Ni3AgAl4 [Cmmm] by WC -> density of states within about 0.2 eV of the Fermi level 0.326 states/eV per atom
orthorhombic osmium diboride, +1.2% biaxial strain parallel to (010) by DFT-r2SCAN -> density of states within about 0.2 eV of the Fermi level 0.194 states/eV per atom, Drude plasma energy (mean over directions) 4.592 eV, resistivity times mean free path, ρλ (mean over directions) 15.49 10⁻¹⁶ Ω m², energy relative to the unstrained cell 5.616 meV/atom, mean in-plane stress, positive in tension 7.937 GPa
AgAl3 [I4/mmm] by DFT-r2SCAN -> density of states within about 0.2 eV of the Fermi level 0.317 states/eV per atom, mean Fermi velocity 13.94 10⁵ m/s
A15 Nb3Sb, at p = 9 GPa by DFT-PBEsol (remark: doubtful) -> density of states within about 0.2 eV of the Fermi level 0.450 states/eV per atom
Ga2PAs [R-3m] by DFT-PBE -> density of states within about 0.2 eV of the Fermi level 0.459 states/eV per atom, mean Fermi velocity 8.191 10⁵ m/s
WC-type niobium(III) nitride, +2% biaxial strain parallel to (11-20) by revPBE -> density of states within about 0.2 eV of the Fermi level 0.096 states/eV per atom, energy relative to the unstrained cell 17.86 meV/atom, mean in-plane stress, positive in tension 12.91 GPa
Heusler AlNi2Hf by r2SCAN+rVV10 -> density of states within about 0.2 eV of the Fermi level 0.677 states/eV per atom, mean Fermi velocity 4.071 10⁵ m/s
Ba2AlAsSe6 [P4/mmm] by PW91 -> density of states within about 0.2 eV of the Fermi level 0.674 states/eV per atom
NiHgSn4 [P4/mmm], at 6 GPa by SCAN -> density of states within about 0.2 eV of the Fermi level 0.511 states/eV per atom
TiHfCN [P3m1] by DFT-r2SCAN -> density of states within about 0.2 eV of the Fermi level 0.478 states/eV per atom, mean Fermi velocity 3.560 10⁵ m/s, Drude plasma energy (mean over directions) 3.978 eV, Drude plasma energy (in the basal plane) 3.422 eV, Drude plasma energy (along c) 4.903 eV, resistivity times mean free path, ρλ (mean over directions) 13.31 10⁻¹⁶ Ω m²
silver bismuth ditelluride [R-3m] by DFT (LDA) -> density of states within about 0.2 eV of the Fermi level 0.215 states/eV per atom, mean Fermi velocity 5.577 10⁵ m/s
boron monophosphide [P6_3/mmc] by DFT-r2SCAN -> density of states within about 0.2 eV of the Fermi level 0.243 states/eV per atom, mean Fermi velocity 11.13 10⁵ m/s, energy relative to the wurtzite structure 1345 meV/atom
wolfram by DFT-r2SCAN -> density of states within about 0.2 eV of the Fermi level 0.393 states/eV per atom, mean Fermi velocity 8.634 10⁵ m/s
WC-type molybdenum monophosphide, ε_[0001] = +1.6%, uniaxial by PW91 -> density of states within about 0.2 eV of the Fermi level 0.397 states/eV per atom, mean Fermi velocity 6.105 10⁵ m/s, energy relative to the unstrained cell 4.342 meV/atom, uniaxial stress, positive in tension 5.743 GPa
NiTh [Pnma], (100) surface, t_film = 20.8 Å by DFT-r2SCAN -> density of states within about 0.2 eV of the Fermi level 0.889 states/eV per atom
gold dialuminide [Fm-3m], with the lattice vectors of PtAl2 by DFT-r2SCAN -> density of states within about 0.2 eV of the Fermi level 0.280 states/eV per atom, mean Fermi velocity 11.37 10⁵ m/s
Nb [Im-3m], -1.5% biaxial strain in the (001) plane by DFT-PBE -> density of states within about 0.2 eV of the Fermi level 1.471 states/eV per atom, mean Fermi velocity 5.707 10⁵ m/s, Drude plasma energy (mean over directions) 9.485 eV, Drude plasma energy (in the basal plane) 9.565 eV, Drude plasma energy (along c) 9.321 eV, resistivity times mean free path, ρλ (mean over directions) 3.790 10⁻¹⁶ Ω m² [measured: unstrained Nb (Im-3m): plasma energy = 7.21 eV (from infrared Drude fit, optical), plasma energy = 7.91 eV (from infrared Drude fit, optical), product of resistivity and mean free path = 3.7 10⁻¹⁶ Ω m² (the empirical constant of Goodman and Kuhn)]
Cu2AgRu [P3m1] by vdW-DF2 -> density of states within about 0.2 eV of the Fermi level 0.896 states/eV per atom, mean Fermi velocity 4.116 10⁵ m/s
TaRu2Al [P4/mmm] by DFT-PBE -> density of states within about 0.2 eV of the Fermi level 0.219 states/eV per atom, mean Fermi velocity 4.826 10⁵ m/s
Al4Pt [I4/mmm] by WC -> density of states within about 0.2 eV of the Fermi level 0.384 states/eV per atom
hexagonal tantalum diboride, -3% biaxial strain parallel to (11-20) by DFT-r2SCAN -> density of states within about 0.2 eV of the Fermi level 0.292 states/eV per atom, mean Fermi velocity 9.501 10⁵ m/s, Drude plasma energy (mean over directions) 9.452 eV, resistivity times mean free path, ρλ (mean over directions) 5.804 10⁻¹⁶ Ω m², energy relative to the unstrained cell 36.10 meV/atom, mean in-plane stress, positive in tension -22.23 GPa
1T-niobium(IV) telluride [P-3m1], with the lattice vectors of PdTe2 by DFT-PBE -> density of states within about 0.2 eV of the Fermi level 1.377 states/eV per atom, mean Fermi velocity 2.413 10⁵ m/s
InCuPt2 [P4/mmm], with the lattice vectors of Pt2CuAl by optB88-vdW -> density of states within about 0.2 eV of the Fermi level 0.194 states/eV per atom, mean Fermi velocity 7.723 10⁵ m/s
tantalum disulphide, sheet, bilayer, 0° twist, S atop Ta by LDA (VWN) -> density of states within about 0.2 eV of the Fermi level 0.496 states/eV per atom